First-principles data

Compound; Space group; Case; expt.; Functional; Remark; Result
orthorhombic AlZnAsSe; No. 31; -; -; r2SCAN+rVV10; -; total magnetic moment per atom 0.00 μB per atom
monoclinic SnSr₂O₂Se₂; No. 12; -; -; r2SCAN; -; B0 57 GPa
orthorhombic Zn₂CuMg₃; No. 65; -; -; r2SCAN; -; DOS(EF) 0.30 per eV per atom
hexagonal Al₆Ga₂Co; No. 189; -; -; r2SCAN, harmonic; -; "upper limit of the r2SCAN phonon spectrum 346 cm-1; r2SCAN frequency of the softest cell-doubling mode (imaginary shown as negative) 49 cm-1; ω_upper/ω_lower of the lowest phonon gap (r2SCAN, 1 if none) 1; r2SCAN harmonic volumetric specific heat at 298 K 2.407 MJ/(m³·K)"
monoclinic Ta₂SnO₆; No. 15; Cl at the O position (ClO), at (0.07, 0.08, 0.59), Wyckoff 8f; -; r2SCAN with HSE06 band edges; -; "number of unpaired spins in charge state +1 0.00; number of unpaired spins in charge state 0 1; number of unpaired spins in charge state -1 0.00"
rhombohedral KTe₂O₆; No. 166; -; -; r2SCAN; -; "density 4.69 g/cc; formation energy ΔEcp relative to the most competing phases 16 meV/atom; E_coh 3.74 eV atom⁻¹"
monoclinic Sc₂YTl₃Se₆; No. 12; -; -; r2SCAN+rVV10; -; "effective hole mass along the ab-plane normal 0.14 mₑ; a-axis hole mass mh,a 0.49 mₑ; hole effective mass along the b axis 0.49 mₑ"
tetragonal AuTiZr₂N; No. 123; -; -; r2SCAN; -; "magnitude of CQ(Ti) 52.2 MHz; highest Ti NQR frequency 11.2 MHz; electric field gradient Vzz at N -0.88 ×10²¹ V/m²; N quadrupolar asymmetry parameter ηQ 0.00; magnitude of CQ(N) 0.436 MHz; highest N NQR frequency 0.327 MHz"
BiRuO4; Pc; at 300 K; -; r2SCAN; -; "median MFP of heat-carrying phonons 7.6 nm; median vg of heat-carrying phonons 2.2 km/s; median τph (heat carriers) 4.1 ps"
tetragonal YSeF; No. 129; -; -; LDA; -; formation energy from the elements -3.07 eV atom⁻¹
orthorhombic AuAgRhY; No. 47; -; -; r2SCAN; -; volume per atom 18.1 Å3/atom
rhombohedral CdCN₂; No. 166; -; -; LDA; -; calculated direct gap Eg,dir 2.424 eV
rhombohedral HgCaSe₂; No. 166; -; -; r2SCAN; -; formation energy from the elements -1.13 eV atom⁻¹
CaBePH; P3m1; -; -; PET-OMAD-S (machine-learned potential); -; min. optical phonon freq. at Γ (imag. as negative) 220.1 cm-1
CaPt6CuB2; P6/mmm; -; -; r2SCAN; -; "free-carrier plasma energy without interband screening 5.81 eV; lowest principal unscreened plasma frequency 4.91 eV; lowest plasmon frequency 17.10 eV; localised surface plasmon Q factor (−ε1/ε2) for 633 nm light 0.49; total solar absorptance of an opaque surface 35 %; visible transmittance T_vis at a film thickness of 10 nm 24 %"
trigonal Sn₂HfS₂Se₄; No. 156; -; -; r2SCAN+rVV10; -; volume per atom 24.8 Å3/atom
AcIrSbO; P4/nmm; -; -; r2SCAN; -; "plasma frequency 3.02 eV; rms electron group velocity at EF 4.86 ×10⁵ m/s; bulk resistivity × electron mean free path 26.8 ×10⁻¹⁶ Ω m²; minimum plasma energy ħω_p 0.83 eV; max. plasma freq. 3.65 eV; resistivity scaling figure of merit ρλ for the best axis 18.4 ×10⁻¹⁶ Ω m²"
tetragonal InPt₂Y₂; No. 127; -; -; r2SCAN; -; "elastic constant C11 144 GPa; elastic constant C12 92.2 GPa; elastic constant C13 85.8 GPa; elastic constant C33 144 GPa; elastic constant C44 47.8 GPa; elastic constant C66 45.2 GPa"
tetragonal GdTeSe₂O; No. 129; -; -; r2SCAN; without LO-TO splitting; highest Γ-point phonon frequency 454 cm-1
triclinic La₃CI₆; No. 2; -; -; r2SCAN; -; "density 4.17 g/cc; formation energy ΔEcp relative to the most competing phases 32 meV/atom; E_coh 4.25 eV atom⁻¹"
hexagonal Sn₃AgHf₅; No. 193; -; -; LDA; -; density of electronic states g(E) within roughly 0.4 eV on either side of the Fermi level 0.709 states/eV per atom
tetragonal PtPdCaGe₂; No. 129; (0 0 1) face, outermost layer Ca, subsurface Pt; -; r2SCAN; -; work function 2.23 eV
WTeS on In2Se3-tet; -; -; -; r2SCAN+rVV10 with HSE06 band edges; this method failed a lab check: barrier for holes; valence band offset ΔEv (positive if lower in the top layer) 0.554 eV
Heusler SnTiFe₂; -; -; volume = 14.01 Å³/atom (diffraction); r2SCAN; -; volume per atom 14.4 Å3/atom
tetragonal ZnSr₂O₂IBr; No. 107; -; -; r2SCAN+rVV10; -; "hull distance 14 meV/atom; E_coh 4.34 eV atom⁻¹; density 5.31 g/cc; E_form (SOC) -2.302 eV atom⁻¹"
Au3O4; P21/c; -; -; r2SCAN; -; net spin magnetisation including spin-orbit coupling 0.52 μB per formula unit
Ga3AsSb2; P3m1; -; -; r2SCAN; -; "min. optical phonon freq. at Γ (imag. as negative) 44.26 cm-1; direction-averaged lattice contribution to the thermal conductivity at 300 K 21.74 W/(m·K); in-plane (⊥ c) lattice thermal conductivity at 300 K 22.25 W/(m·K); lattice thermal conductivity κL along c at 300 K 20.73 W/(m·K); directionally averaged lattice thermal conductivity at 300 K without isotope scattering 22.19 W/(m·K)"
cubic SnIrRuMg; No. 216; -; -; PBEsol; -; formation energy from the elements -0.28 eV atom⁻¹
Na3Fe(CO3)(PO4); P21/m; -; -; r2SCAN+U; -; max. atomic-sphere spin moment ms 3.46 μ_B
Cs3RbCd2H8; P-3m1; -; -; r2SCAN; -; volume per atom 23.6 Å3/atom
W2Cr3Fe; R-3m; -; -; r2SCAN; -; total magnetic moment per atom 0.54 μB per atom
La3MnGaSe7; P63; -; -; r2SCAN+rVV10 and HSE06; -; total (electronic + ionic) dielectric constant 18.2